Simulation summary

crystal; space group; method; B_0 [GPa]; measured
Fe6Ni5Rh; Cmmm; r2SCAN; 195; -
Ba4SnF10; I4/m; r2SCAN; 64; -
IrCo2Pt; P4/nmm; MACE-MPA-0 (machine-learned potential); 257; -
spinel CdAl2S4; Fd-3m; r2SCAN; 88; CdAl2S4 (I-4): bulk modulus = 44.6 GPa (powder, high-pressure X-ray diffraction)
TiBiSe2; P-6m2; PBEsol; 64; -
SrLaRu2Ge2; P4mm; r2SCAN; 55; -
Ti3Ir2NiIn2Si; Amm2; SevenNet-l3i5 (machine-learned potential); 126; -
MnF2; Pa-3; r2SCAN+U+rVV10; 109; MnF2 (rutile, P42/mnm): bulk modulus = 89.1 GPa (293 K, isothermal, Hill average of single-crystal constants, pulse ultrasonic)
Ba3Ca3As4P2; P-62m; r2SCAN+rVV10; 45; -
La4AsTe3; Cmmm; r2SCAN+rVV10; 62; -
CrFeCo4Al2; R-3m; r2SCAN; 207; -
AgCuZnF6; P-31c; r2SCAN; 67; -
CaCu2Si; P21/c; r2SCAN; 88; -
LiSbS2; C2/c; r2SCAN; 31; -
YbIn2; P63/mmc; r2SCAN; 50; -
PdPt5Zn6; P2/m; r2SCAN; 191; -
YTa3N6; P21/m; PBEsol; 257; -
Na9Sn4; P63/mmc; r2SCAN; 20; -
Pb5Ge3O11; P3; revPBE; 24; bulk modulus = 39.44 GPa (trigonal, single crystal, 298 K, Hill average of single-crystal constants, adiabatic, resonance)
TiMo2AlC2; P63/mmc; r2SCAN; 233; -
Tb7PtI12; R-3; r2SCAN+rVV10; 24; -
Sb2Se2S; Pnma; r2SCAN+rVV10; 25; -
K5AgO2Te; P4/mmm; HISS; 25; -
Sr2Mg12Sn7; P-6; r2SCAN; 46; -